Simulation summary

With r²SCAN, harmonic, at constant volume, we obtain for SrIrSi (space group P2_13, no. 198) a harmonic heat capacity at 298 K by r2SCAN of 69.6 J/(mol K).

Calculations on PaTaRe2 (space group Fm-3m, no. 225) with PET-OMat, quasi-harmonic to first order, at constant pressure (on a structure that the potential relaxed and DFT didn't) yield a heat capacity at constant pressure at 300 K by a learned potential of 98.4 J/(mol K).

Calculations on Na (space group P63/mmc) with PBEsol yield a mean linear thermal expansion coefficient at 300 K of 46.89 10⁻⁶/K, a mean Grüneisen parameter at 300 K of 1.054, a heat capacity at constant pressure at 300 K of 25.94 J/(mol K) and an entropy at 298.15 K of 47.37 J/(mol K). As measured, Na (Im-3m) has a Grüneisen parameter of 1.24 (295 K, from the measured piston-displacement P-V-T equation of state), a heat capacity of 28.19 J/(mol K) (at STP) and a standard entropy of 51.21 J/(mol K) (298 K). As measured, Na (bcc, Im-3m) has a linear thermal expansion coefficient of 70.6 10⁻⁶/K.

With r²SCAN, harmonic, we obtain for NaCl-type LaTe a ratio of the lowest phonon gap's upper edge to its lower (1 if there is no gap) by r2SCAN of 1.21, a zero-point energy by r2SCAN of 18.2 meV per atom and a vibrational entropy at 298 K by r2SCAN of 92.2 J/(mol K).

With PBEsol, harmonic, we obtain for Li4TcO5 (space group I4/m) a ratio of the lowest phonon gap's upper edge to its lower (1 if there is no gap) by PBEsol of 1.07, a zero-point energy by PBEsol of 71.0 meV per atom and a vibrational entropy at 298 K by PBEsol of 157 J/(mol K).

Calculations on rock-salt RbH with PBEsol (remark: doubtful) yield a mean linear thermal expansion coefficient at 300 K of 37.77 10⁻⁶/K, a mean Grüneisen parameter at 300 K of 1.127, a heat capacity at constant pressure at 300 K of 40.66 J/(mol K) and an entropy at 298.15 K of 63.06 J/(mol K).

With PBEsol, we obtain for AlCu (space group R-3m) an entropy at 298.15 K of 60.34 J/(mol K).

With PBEsol, we obtain for MgBeSe2 (space group P3m1, no. 156) a lowest optical phonon at the zone centre (negative if imaginary) of 66.64 cm⁻¹, a mean linear thermal expansion coefficient at 300 K of 7.042 10⁻⁶/K, a thermal expansion coefficient across the c axis at 300 K of 10.41 10⁻⁶/K, a thermal expansion coefficient along the c axis at 300 K of 0.314 10⁻⁶/K, a mean Grüneisen parameter at 300 K of 0.717 and a heat capacity at constant pressure at 300 K of 87.64 J/(mol K).

With PBEsol, we obtain for AlB2-type NbB2 (space group P6/mmm, no. 191) a lowest optical phonon at the zone centre (negative if imaginary) of 435.9 cm⁻¹, a mean linear thermal expansion coefficient at 300 K of 5.594 10⁻⁶/K, a thermal expansion coefficient across the c axis at 300 K of 3.003 10⁻⁶/K, a thermal expansion coefficient along the c axis at 300 K of 10.78 10⁻⁶/K, a mean Grüneisen parameter at 300 K of 1.694 and a heat capacity at constant pressure at 300 K of 49.53 J/(mol K). Experimentally, it has a linear thermal expansion coefficient of 7.9 10⁻⁶/K (293 to 1273 K), a linear thermal expansion coefficient of 5.51 10⁻⁶/K (polycrystal, in the basal plane, 298 to 1023 K, high-temperature X-ray diffraction), a linear thermal expansion coefficient of 8.5 10⁻⁶/K (powder, along c, 300 K, high-temperature X-ray diffraction) and a heat capacity of 48 J/(mol K) (hexagonal).

Calculations on rock-salt BaSe with PBE yield a mean linear thermal expansion coefficient at 300 K of 15.48 10⁻⁶/K, a mean Grüneisen parameter at 300 K of 1.516, a heat capacity at constant pressure at 300 K of 50.06 J/(mol K) and an entropy at 298.15 K of 93.52 J/(mol K). When it is measured, the standard entropy is 91 J/(mol K) (cubic).

With PET-OMat, harmonic (on a structure that the potential relaxed and DFT didn't), we obtain for TaH (space group P63mc) (element: H) a ratio of the lowest phonon gap's upper edge to its lower (1 if there is no gap) by a learned potential of 7.43, a zero-point energy by a learned potential of 139.1 meV per atom, a vibrational entropy at 298 K by a learned potential of 44.0 J/(mol K), a harmonic heat capacity at 298 K by a learned potential of 25.8 J/(mol K) and a mean frequency of H's vibrations by a learned potential of 1385 cm⁻¹.

Calculations on O3-NaScO2 (space group R-3m) with PBEsol yield an entropy at 298.15 K of 73.04 J/(mol K).